DFT results

Compound & Symmetry & Method & Remark & E_form [eV per atom] & experiment \\
\hline
AlB2-type MgB₂ & #191 & BEEF-vdW, with its ensemble's spread & - & -0.12 & formation enthalpy -51.5 kJ/mol (calorimetry) \\
ThScZn₂Ga₂ & #164 & DFT (r2SCAN) & - & -0.59 & - \\
Cs2CuCdBr6 & I4/mmm & r2SCAN+U+rVV10 & - & -1.29 & - \\
ordered Ba₀.₂₅Ca₀.₇₅Si₂ & #155 & DFT-LDA & doubtful: it includes the strain energy of another functional's geometry & -0.38 & - \\
NiAg₂ & #139 & hybrid DFT (HSE06) & - & 0.27 & - \\
Cr3Si & Pm-3n & DFT (r2SCAN) & - & -0.16 & formation enthalpy -138.1 kJ/mol \\
Nb₂MoIr & #225 & SOGGA11 & - & -0.32 & - \\
KHgI₃ & #33 & r2SCAN+rVV10 & - & -0.88 & - \\
Fr₄ZnBi₂ & #20 & r2SCAN+rVV10 & - & -0.47 & - \\
TiTa₃ & #225 & DFT (r2SCAN) & - & 0.06 & - \\
Ir₂NiCoAl₄ & #65 & DFT (PBEsol) & - & -0.78 & - \\
Sc₃Ga₅O₁₂ & #230 & DFT (r2SCAN) & - & -2.70 & - \\